Calculated properties

crystal, symmetry, case, theory, remark, result, experimental value
hcp Zn(0001) surface, -, 7.0 Å thin film, PBEsol, "doubtful: the k-mesh, or the interpolation on it, may be too coarse", electronic density of states near the Fermi level (within about 0.2 eV) 0.256 states/eV per atom, -
aluminum tantalum oxide (AlTaO4), Cmmm, -, r2SCAN, -, crystal density 7.29 g cm⁻³; E_compound − E_competing phases 57 meV per atom; energy of cohesion 6.97 eV per atom, "AlTaO4 (alumotantite, Pbcn): density = 7.47 g/cm³"
TiSiSe, P4/nmm, -, PET-OMAD-S (machine-learned potential), without LO-TO splitting, highest Γ-point phonon frequency 405 cm⁻¹, -
rock-salt ScN, -, under biaxial strain of +1.5% in the (001) plane, SevenNet-0 (machine-learned potential), -, average volume per atom 11.7 Å³ per atom, unstrained ScN (Fm-3m): volume = 11.46 Å³/atom (diffraction)
barium lead cerium oxide (Ba2PbCeO6), I4/m, -, r2SCAN, -, net magnetic moment μ 0.00 μB/atom, -
rhombohedral GaLaO3, R-3c, -, PBEsol, doubtful, hole effective mass mh* harmonically averaged over directions 1.278 mₑ, -
barium palladium silicide (Ba4Pd3Si5), P-6m2, -, r2SCAN, -, formation energy -0.66 eV per atom, -
Na2Li, I4/mcm, -, PBEsol, -, average volume per atom 31.7 Å³ per atom, -
Pd-Pt-Ag-Cd compound PdPtAg2Cd4, P4/mmm, -, r²SCAN+rVV10, -, crystal density 11.44 g cm⁻³; E_compound − E_competing phases 20 meV per atom; energy of cohesion 3.03 eV per atom; DOS at the Fermi level 0.31 per eV per atom, -
double perovskite OsBa2LiO6, -, -, PBE, -, net magnetic moment μ 0.00 μB/atom, -
Rh3Au/Rh(111) slab strained by +2% and held at 200 °C, -, -, PBE, -, normalized first moment of the d-projected DOS -1.80 eV; minimum energy change for swapping with a second-layer atom 0.93 eV; C–O stretching mode of atop-bound CO 2028 cm⁻¹; temperature of desorption 547 K; CO surface coverage 0.50 ML, -
Zr2Se3S, Cm, -, PBE0@PBE, -, theoretical Eg^dir 1.555 eV, -
SnHfS2Se2, Pm, -, SevenNet-0+D3(BJ) (machine-learned potential), -, average volume per atom 23.0 Å³ per atom, -
indium gallium aluminum antimonide (In2GaAlSb4), Pm, under biaxial strain of -0.8% in the (100) plane, HSE06@PBE, -, theoretical VBM–CBM gap 0.78 eV, -
γ-CuTi-type AgZr, -, at a pressure of 3 GPa, RPBE, -, average volume per atom 20.3 Å³ per atom, AgZr (P4/nmm) at ambient pressure: volume = 19.85 Å³/atom (diffraction)
RbBiF6, R-3m, -, PBE, -, average volume per atom 19.6 Å³ per atom, RbBiF6 (R-3): volume = 16.93 Å³/atom (diffraction)
lithium oxide (Li2O), Fm-3m, -, PBEsol, -, lowest optical-branch frequency at the BZ center (negative for an imaginary mode) 446.1 cm⁻¹, -
face-centered cubic Ir, -, "under uniaxial strain of +3.6% in the [001] direction, other dimensions fixed", PBEsol+SOC, -, electronic density of states near the Fermi level (within about 0.2 eV) 0.984 states/eV per atom; average Fermi velocity 6.920 10⁵ m/s; E_strained − E_unstrained 32.81 meV per atom; tension-positive uniaxial stress 20.09 GPa, -
cubic SrCl2, -, at a pressure of 1.5 GPa, LDA, without LO-TO splitting, highest Γ-point phonon frequency 202 cm⁻¹, -
rock-salt SrO, -, -, PBEsol, -, hole effective mass mh* harmonically averaged over directions 0.819 mₑ, -
rubidium silver indium iodide (Rb2AgInI6), P21/c, -, r²SCAN+rVV10, -, crystal density 4.95 g cm⁻³; E_compound − E_competing phases 17 meV per atom; energy of cohesion 2.61 eV per atom, -
titanium fluoride (TiF2), Fm-3m, -, PBEsol, without LO-TO splitting, highest Γ-point phonon frequency 367 cm⁻¹, -
+1%-strained F–Si(O)(O)–CH2–Si–CH3 dimer configuration, -, -, PBE, -, steric and strain contribution to the energy 0.99 eV per dimer, -
sodium gold selenide (NaAuSe), Cmcm, -, HSE06, -, theoretical VBM–CBM gap 2.62 eV, -
Mn2PbOF4, Imm2, -, r²SCAN+U, -, largest altermagnetic band splitting 0.17 eV; average altermagnetic (AM) splitting of opposite-spin bands 0.032 eV; E(lowest non-altermagnetic order) − E(lowest altermagnetic order) 0.9 meV per magnetic atom, -
NbTaAsP, Imm2, -, PBE, -, average volume per atom 16.8 Å³ per atom, -
YSbTe, P4/nmm, -, PBEsol, -, "minimum eigenvalue of the electron-phonon resistivity tensor ρe-ph at 300 K 17.76 μΩ·cm; ratio of the resistivity along the least conductive direction to that along the most conductive 11.96; phonon-limited electrical resistivity at 77 K from the Ziman formula 4.78 μΩ·cm; relative temperature coefficient of the electron-phonon resistivity, d(ln ρ)/dT, at 300 K 0.35 % per K; Drude relaxation time at 300 K 11.4 fs; Drude plasma frequency ωp from PBEsol 4.10 eV", -
3R-GaCuO2, -, under biaxial strain of +2% in the (0001) plane, PBEsol, without LO-TO splitting, highest Γ-point phonon frequency 694 cm⁻¹, "unstrained GaCuO2 (rhombohedral delafossite, R-3m): highest zone-centre phonon = 729 cm⁻¹ (Raman spectroscopy)"
AlB2-type TaB2, -, -, r2SCAN, -, elastic tensor component C13 213.4 GPa; elastic tensor component C33 458.5 GPa; elastic tensor component C44 226.6 GPa; direction-averaged Drude plasma frequency 9.265 eV; ωp (basal plane) 9.152 eV; intraband plasma frequency ωp (E ∥ c) 9.486 eV, -
Mn2PI, P-3m1, -, r2SCAN, -, formation energy -0.63 eV per atom, -
indium aluminum antimonide (In2AlSb3), I-4m2, -, PET-OMAD-S (machine-learned potential), -, compression modulus 46 GPa, -
BaKPo3, Cmcm, -, r²SCAN+rVV10, -, formation energy -1.01 eV per atom, -